Experimental results

Task: give the experimental result for UZnNi4 (F-43m, 24 atoms per cell, powder, X-ray diffraction).
Answer: unit cell volume 316.2 Å³, or 13.18 Å³ per atom

Task: give the experimental result for TlH3C6Cl2O (P21/c, Z = 4, 100 K, diffraction).
Answer: unit cell volume 751.1 Å³, or 14.44 Å³ per atom